formula	space group	theory	result	measured
InB3N4	P-43m	PET-OMAD-S (machine-learned potential)	lowest optical phonon at the zone centre (negative if imaginary) 279.7 cm⁻¹; mean linear thermal expansion coefficient at 300 K 4.804 10⁻⁶/K; mean Grüneisen parameter at 300 K 1.362; heat capacity at constant pressure at 300 K 110.88 J/(mol K); entropy at 298.15 K 77.128 J/(mol K)	-
Bi2Ir	Fm-3m	DFT (r2SCAN)	lowest optical phonon at the zone centre (negative if imaginary) 114.0 cm⁻¹; mean linear thermal expansion coefficient at 300 K 11.56 10⁻⁶/K; mean Grüneisen parameter at 300 K 2.293; heat capacity at constant pressure at 300 K 76.41 J/(mol K); entropy at 298.15 K 142.11 J/(mol K)	-
Pd$_5$Ba	No. 191	PET-OMAD-S (machine-learned potential)	lowest optical phonon at the zone centre (negative if imaginary) 63.55 cm⁻¹; mean linear thermal expansion coefficient at 300 K 12.15 10⁻⁶/K; mean Grüneisen parameter at 300 K 1.922; heat capacity at constant pressure at 300 K 147.54 J/(mol K); entropy at 298.15 K 241.50 J/(mol K)	-
LaMg$_2$Ca	No. 225	DFT-PBEsol	lowest optical phonon at the zone centre (negative if imaginary) 140.2 cm⁻¹; mean linear thermal expansion coefficient at 300 K 15.44 10⁻⁶/K; mean Grüneisen parameter at 300 K 1.096; heat capacity at constant pressure at 300 K 99.96 J/(mol K); entropy at 298.15 K 155.52 J/(mol K)	-
GaAlS3	R3c	DFT-PBEsol	lowest optical phonon at the zone centre (negative if imaginary) 106.6 cm⁻¹; mean electronic relative permittivity 8.891; mean linear thermal expansion coefficient at 300 K 9.451 10⁻⁶/K; mean Grüneisen parameter at 300 K 1.342; heat capacity at constant pressure at 300 K 111.45 J/(mol K); entropy at 298.15 K 125.40 J/(mol K)	-
MgBeSe2	I-42d	PET-OMAD-S (machine-learned potential)	lowest optical phonon at the zone centre (negative if imaginary) 86.95 cm⁻¹; mean linear thermal expansion coefficient at 300 K 5.129 10⁻⁶/K; mean Grüneisen parameter at 300 K 0.526; heat capacity at constant pressure at 300 K 86.72 J/(mol K); entropy at 298.15 K 112.40 J/(mol K)	-
ScPdAs	F-43m	DFT-PBEsol	lowest optical phonon at the zone centre (negative if imaginary) 182.6 cm⁻¹; mean linear thermal expansion coefficient at 300 K 9.798 10⁻⁶/K; mean Grüneisen parameter at 300 K 1.690; heat capacity at constant pressure at 300 K 71.22 J/(mol K); entropy at 298.15 K 95.97 J/(mol K); birefringence (extraordinary less ordinary index) 0.000	-
HfSc$_2$SrO$_6$	No. 164	DFT-PBEsol	lowest optical phonon at the zone centre (negative if imaginary) 58.30 cm⁻¹; mean electronic relative permittivity 4.345; mean linear thermal expansion coefficient at 300 K 7.476 10⁻⁶/K; mean Grüneisen parameter at 300 K 1.391; heat capacity at constant pressure at 300 K 198.9 J/(mol K); entropy at 298.15 K 213.2 J/(mol K)	-
MgPbP2	I-42d	PET-OMAD-S (machine-learned potential)	lowest optical phonon at the zone centre (negative if imaginary) 56.48 cm⁻¹; mean linear thermal expansion coefficient at 300 K 3.123 10⁻⁶/K; mean Grüneisen parameter at 300 K 0.334; heat capacity at constant pressure at 300 K 90.64 J/(mol K); entropy at 298.15 K 130.24 J/(mol K)	-
orthorhombic cadmium diphosphide (CdP2)	-	DFT-PBEsol	lowest optical phonon at the zone centre (negative if imaginary) 55.87 cm⁻¹; mean linear thermal expansion coefficient at 300 K 6.079 10⁻⁶/K; mean Grüneisen parameter at 300 K 0.725; heat capacity at constant pressure at 300 K 65.91 J/(mol K); entropy at 298.15 K 88.71 J/(mol K)	CdP2 (P43212): heat capacity = 68.19 J/(mol K) (300 K)
WCo	P4/mmm	DFT-PBEsol	lowest optical phonon at the zone centre (negative if imaginary) 176.4 cm⁻¹; mean linear thermal expansion coefficient at 300 K 6.845 10⁻⁶/K; mean Grüneisen parameter at 300 K 2.041; heat capacity at constant pressure at 300 K 48.14 J/(mol K); entropy at 298.15 K 62.32 J/(mol K)	-
stannite copper cadmium germanium sulfide (Cu2CdGeS4)	-	DFT (r2SCAN)	lowest optical phonon at the zone centre (negative if imaginary) 60.90 cm⁻¹; mean linear thermal expansion coefficient at 300 K 8.825 10⁻⁶/K; mean Grüneisen parameter at 300 K 1.070; heat capacity at constant pressure at 300 K 183.04 J/(mol K); entropy at 298.15 K 257.04 J/(mol K)	-